First-principles data

r2SCAN+U predicts that CoSO4 (space group Pmn21) has a separation of the two highest valence bands in the VBM spin channel of 0.12 eV.

PBE0 predicts that a vacancy–N defect pair (V(Al)–N(O)) in θ-Al2O3 (remark: N_O–v_Al(-4) may not be converged; N_O–v_Al can rearrange into a lower defect; v_Al(-3) may not be converged) has a pair binding energy ((N(O)-V(Al))′′′′ formed from N(O)′ + V(Al)′′′, isolated defects minus complex) of -1.32 eV.

In the lab, GeO2 (P42/mnm) shows an electronic permittivity of 4.4 (along c). In the lab, GeO2 (amorphous) shows a refractive index of 1.61 (at 587.1 nm). In the lab, GeO2 (hexagonal, P3121) shows a size of the birefringence of 0.04. r2SCAN shifted to the HSE06 gap gives GeO2 (space group P6_322) a zero-frequency electronic refractive index of 1.55, a high-frequency dielectric constant ε_∞ of 2.39, an index of refraction at 589 nm of 1.56, a long-wavelength Δn of 0.008, a birefringence value (Δn) at λ = 589 nm of 0.009 and a constringence of 50.

DFT-r2SCAN predicts that Nb4Sr3O12 (space group Cmmm) has an elastic shear modulus of 102 GPa and a Young's modulus of 261 GPa.

r2SCAN+rVV10 predicts that MgCs2GeTe4 (space group Fddd) has a largest eigenvalue of κ_lat (r2SCAN, phonon BTE, T = 300 K) of 0.64 W/(m K).

DFT-HSE06 gives Ra2B2O5 (space group P-1) a theoretical minimum direct band gap of 5.33 eV, a theoretical E_g^SOC of 5.06 eV and a theoretical spin-orbit-corrected direct band-gap energy of 5.31 eV.

DFT-r2SCAN gives SnCuBa (space group C2/m) a stiffness matrix element C46 of 9.4 GPa.

OFR2 gives Sn3Ag4Se8 (space group R-3m) a DOS within ~0.4 eV of E_F of 0.289 states/eV per atom.

DFT-r2SCAN predicts that In2ScCa (space group P4/mmm) has a resistivity–mean free path product along the worst axis of 40.1 ×10⁻¹⁶ Ω m².

r2SCAN+rVV10 predicts that amorphous 43.9Nb2O5–37.4SiO2–18.7ZrO2 (mol%) (remark: a learned potential made the glass; the cells have voids) has a density ρ of 3.85 g cm⁻³.

r2SCAN with HSE06 band edges predicts that a Ca-on-Hf antisite in HfCa2O4 (space group Pbam) (remark: further charges may be stable) has an average phonon energy ⟨ħω⟩ for electron trapping at a defect of charge -1 of 56 meV.

DFT-PBEsol predicts that In2O3 (space group C2/m) (remark: doubtful) has a static relative permittivity of 17.4.

r2SCAN+U predicts that UInLiBr6 (space group P-31c) has a theoretical minimum direct band gap of 1.16 eV and a theoretical E_g^SOC of 0.87 eV.

r2SCAN with HSE06 band edges gives substitutional Si on the Al site in Al4C2SeS (space group I-4) a charge-state transition level (0/+1) referenced to the VBM of 2.24 eV and a charge-state transition level (0/+1) under the CBM of 0.04 eV.

DFT-r2SCAN predicts that K2Dy4Cu4S9 (space group C2/m) (remark: 4f levels left out) has a formation energy relative to the convex hull of 2 meV per atom and a density ρ of 5.26 g cm⁻³.

DFT-r2SCAN gives LiRhF6 (space group R-3) (remark: without LO-TO splitting) a maximum zone-center phonon frequency (no LO-TO splitting) of 647 cm^-1.

r2SCAN+rVV10 gives Ni2CoMnTe8 (space group C2/m) (remark: not the ground state) a formation energy per atom of -0.25 eV per atom.

DFT-r2SCAN predicts that Zn3Rh2Ca4 (space group C2/m) has a resistivity–mean free path product along the worst axis of 30.3 ×10⁻¹⁶ Ω m².

r2SCAN with HSE06 band edges gives substitutional Cl on the O site in Mo2O11P2 (space group Pnma) (4c site (0.05, 0.25, 0.08)) a PL band width W(300 K) for hole capture by the 0 state of 0.67 eV.

DFT-r2SCAN predicts that CdHoLiP2 (space group P3m1) has a density ρ of 5.73 g cm⁻³ and an energy above the convex hull of competing phases of 42 meV per atom.

PBE0 predicts that a vacancy–Cu defect pair (V(O)–Cu(Zn)) in wurtzite ZnO has a pair binding energy ((Cu(Zn)-V(O))•• formed from Cu(Zn)× + V(O)••, isolated defects minus complex) of 0.59 eV and a pair binding energy ((Cu(Zn)-V(O))• formed from Cu(Zn)× + V(O)•, isolated defects minus complex) of 0.91 eV.

r2SCAN+U gives CeNaRb2F6 (space group I4/m) a mean atomic volume of 18.3 Å^3/atom.

GFN1-xTB (tight binding) predicts that Ir7Cd (space group Fm-3m) has a G_VRH of 95.25 GPa, a VRH Young's modulus of 245.2 GPa, a C11 of 277.2 GPa, a C12 of 149.3 GPa, a C44 of 124.4 GPa and an isotropic Poisson ratio (VRH) of 0.287.

DFT-r2SCAN gives amorphous 52.1ZrO2–22.9SiO2–20.8HfO2–4.2La2O3 (mol%) (remark: a learned potential made the glass) a static dielectric constant of 18.328.